{"formula": "Cu2ZnO2", "sg": "P3121", "xc": "DFT-r2SCAN", "bulk modulus [GPa]": 108}
{"formula": "hercynite (iron(II) aluminate)", "lab value": "bulk modulus = 210.3 GPa (spinel, 298 K, adiabatic, ultrasonic pulse)", "xc": "HSEsol", "bulk modulus [GPa]": 217}
{"formula": "Ti2SnC MAX phase", "sg": "P63/mmc", "lab value": "bulk modulus = 152 GPa (211 MAX phase, hexagonal, powder, 300 K, high-pressure synchrotron XRD in DAC)", "xc": "DFT-r2SCAN", "bulk modulus [GPa]": 146}
{"formula": "Y4Pt3Ag", "sg": "Pm", "xc": "DFT-r2SCAN", "bulk modulus [GPa]": 99}
{"formula": "La2RuPdC", "sg": "P4/mmm", "xc": "DFT-r2SCAN", "bulk modulus [GPa]": 102}
{"formula": "rock-salt NaCl", "sg": "Fm-3m", "lab value": "bulk modulus = 24.1 GPa", "xc": "r2SCAN+D3", "bulk modulus [GPa]": 30}